* GaCrS3 [Pnma], at 600 K: r2SCAN lattice thermal conductivity (a) 4.1 W/(m K), lattice thermal conductivity (b) 15 W/(m K), lattice thermal conductivity (c) 4.8 W/(m K)
* monoclinic Au1 Mn1 O3 [P2_1/m], at 600 kelvin: r2SCAN+U lattice thermal conductivity (a) 6.8 W/(m K), lattice thermal conductivity (b) 16 W/(m K), lattice thermal conductivity (c) 9.5 W/(m K)
* rhombohedral Br3 Rh1 Te6 [R-3c], at 300 kelvin: r2SCAN+rVV10 lattice thermal conductivity 1.0 W/(m K), isotopically pure lattice thermal conductivity 1.0 W/(m K), lattice thermal conductivity in 100 nm grains 0.83 W/(m K), lattice thermal diffusivity 0.80 mm²/s, isochoric heat capacity 1.30 MJ/(m³ K), heat capacity weighted anharmonic linewidth percent of frequency 2.3
* orthorhombic B1 Ca2 F1 N2 [Pnma], at 600 kelvin: r2SCAN lattice thermal conductivity 2.3 W/(m K), isotopically pure lattice thermal conductivity 2.3 W/(m K), lattice thermal conductivity in 100 nm grains 2.1 W/(m K), lattice thermal diffusivity 0.87 mm²/s, isochoric heat capacity 2.67 MJ/(m³ K), heat capacity weighted anharmonic linewidth percent of frequency 4.5
* tetragonal Ca1 La2 Se4 [I-42d], at 300 kelvin: r2SCAN+rVV10 lattice thermal conductivity 1.5 W/(m K), isotopically pure lattice thermal conductivity 1.5 W/(m K), lattice thermal conductivity in 100 nm grains 1.3 W/(m K), lattice thermal diffusivity 0.98 mm²/s, isochoric heat capacity 1.53 MJ/(m³ K), heat capacity weighted anharmonic linewidth percent of frequency 1.7
* wurtzite AlAs [P63mc], at 300 K: r2SCAN lattice thermal conductivity 86 W/(m K), isotopically pure lattice thermal conductivity 86 W/(m K), lattice thermal conductivity in 100 nm grains 25 W/(m K), lattice thermal diffusivity 54 mm²/s, isochoric heat capacity 1.59 MJ/(m³ K), heat capacity weighted anharmonic linewidth percent of frequency 0.29 [experiment: AlAs (F-43m): thermal conductivity = 84 W/(m K) (bulk, approximate value)]
* triclinic Ga1 Ni2 S2 Se1 [P1], at 600 kelvin: r2SCAN lattice thermal conductivity (a) 1.8 W/(m K), lattice thermal conductivity (b) 1.7 W/(m K), lattice thermal conductivity (c) 1.8 W/(m K)
* orthorhombic K3 P2 Sc1 [Ibam], at 600 kelvin: r2SCAN+rVV10 lattice thermal conductivity (a) 0.63 W/(m K), lattice thermal conductivity (b) 0.70 W/(m K), lattice thermal conductivity (c) 1.0 W/(m K)
* rhombohedral tricalcium tungstate [R-3], at 300 kelvin: r2SCAN lattice thermal conductivity (a) 6.7 W/(m K), lattice thermal conductivity (b) 6.7 W/(m K), lattice thermal conductivity (c) 6.2 W/(m K)
* orthorhombic Hf2 K2 O5 [Pnna], at 300 kelvin: r2SCAN lattice thermal conductivity 1.8 W/(m K), isotopically pure lattice thermal conductivity 1.8 W/(m K), lattice thermal conductivity in 100 nm grains 1.5 W/(m K), lattice thermal diffusivity 0.80 mm²/s, isochoric heat capacity 2.27 MJ/(m³ K), heat capacity weighted anharmonic linewidth percent of frequency 4.7
* double perovskite Ca2ScNbO6, at 300 kelvin: r2SCAN lattice thermal conductivity (a) 5.0 W/(m K), lattice thermal conductivity (b) 4.7 W/(m K), lattice thermal conductivity (c) 5.2 W/(m K)
* orthorhombic Dy3 Ga1 S6 [Cmc2_1], at 300 kelvin: r2SCAN lattice thermal conductivity (a) 3.6 W/(m K), lattice thermal conductivity (b) 2.6 W/(m K), lattice thermal conductivity (c) 3.8 W/(m K)
* P [P-3m1], at 300 K: r2SCAN+rVV10 lattice thermal conductivity (a) 120 W/(m K), lattice thermal conductivity (b) 120 W/(m K), lattice thermal conductivity (c) 7.2 W/(m K) [experiment: P (Cmce): thermal conductivity = 34 W/(m K) (along c, 295 K, time-domain thermoreflectance); P (white, I-43m): thermal conductivity = 0.236 W/(m K) (298 K)]
* CuAu-ordered InAlAs2, at 600 kelvin: r2SCAN+rVV10 lattice thermal conductivity (a) 11 W/(m K), lattice thermal conductivity (b) 11 W/(m K), lattice thermal conductivity (c) 8.4 W/(m K)
* monoclinic Lu2 O6 W1 [P2/c], at 300 kelvin: r2SCAN lattice thermal conductivity 5.1 W/(m K), isotopically pure lattice thermal conductivity 5.1 W/(m K), lattice thermal conductivity in 100 nm grains 3.2 W/(m K), lattice thermal diffusivity 1.9 mm²/s, isochoric heat capacity 2.65 MJ/(m³ K), heat capacity weighted anharmonic linewidth percent of frequency 2.0
* rhombohedral Cd1 Mg1 S1 Se1 [R3m], at 300 kelvin: r2SCAN+rVV10 lattice thermal conductivity 8.5 W/(m K), isotopically pure lattice thermal conductivity 8.7 W/(m K), lattice thermal conductivity in 100 nm grains 5.3 W/(m K), lattice thermal diffusivity 5.6 mm²/s, isochoric heat capacity 1.51 MJ/(m³ K), heat capacity weighted anharmonic linewidth percent of frequency 1.5
* triclinic In2 S3 Se1 Zn1 [P1], at 600 kelvin: r2SCAN+rVV10 lattice thermal conductivity 2.9 W/(m K), isotopically pure lattice thermal conductivity 3.0 W/(m K), lattice thermal conductivity in 100 nm grains 1.9 W/(m K), lattice thermal diffusivity 1.8 mm²/s, isochoric heat capacity 1.66 MJ/(m³ K), heat capacity weighted anharmonic linewidth percent of frequency 3.1
* tetragonal Al2 P1 Sb1 [I-42d], at 300 kelvin: r2SCAN+rVV10 lattice thermal conductivity (a) 33 W/(m K), lattice thermal conductivity (b) 33 W/(m K), lattice thermal conductivity (c) 30 W/(m K)
* Ba3HfSn2O9 [P-3m1], at 300 K: r2SCAN lattice thermal conductivity 7.2 W/(m K), isotopically pure lattice thermal conductivity 7.3 W/(m K), lattice thermal conductivity in 100 nm grains 4.9 W/(m K), lattice thermal diffusivity 3.0 mm²/s, isochoric heat capacity 2.40 MJ/(m³ K), heat capacity weighted anharmonic linewidth percent of frequency 1.9
* BaTi2O5 [Pnma], at 600 K: r2SCAN lattice thermal conductivity (a) 1.8 W/(m K), lattice thermal conductivity (b) 3.1 W/(m K), lattice thermal conductivity (c) 2.2 W/(m K)
* YAgTe2O8 [I-4], at 600 K: r2SCAN lattice thermal conductivity 1.4 W/(m K), isotopically pure lattice thermal conductivity 1.4 W/(m K), lattice thermal conductivity in 100 nm grains 1.3 W/(m K), lattice thermal diffusivity 0.47 mm²/s, isochoric heat capacity 2.92 MJ/(m³ K), heat capacity weighted anharmonic linewidth percent of frequency 6.0
* LiSrBO3 [P21/c], at 600 K: r2SCAN lattice thermal conductivity 1.8 W/(m K), isotopically pure lattice thermal conductivity 1.8 W/(m K), lattice thermal conductivity in 100 nm grains 1.6 W/(m K), lattice thermal diffusivity 0.59 mm²/s, isochoric heat capacity 3.08 MJ/(m³ K), heat capacity weighted anharmonic linewidth percent of frequency 7.5
* tetragonal La4 N5 Y1 [I4], at 300 kelvin: r2SCAN lattice thermal conductivity (a) 4.0 W/(m K), lattice thermal conductivity (b) 4.0 W/(m K), lattice thermal conductivity (c) 3.5 W/(m K)
* matlockite-type SrBrF [P4/nmm], at 300 K: r2SCAN lattice thermal conductivity 2.9 W/(m K), isotopically pure lattice thermal conductivity 2.9 W/(m K), lattice thermal conductivity in 100 nm grains 2.4 W/(m K), lattice thermal diffusivity 1.6 mm²/s, isochoric heat capacity 1.78 MJ/(m³ K), heat capacity weighted anharmonic linewidth percent of frequency 2.8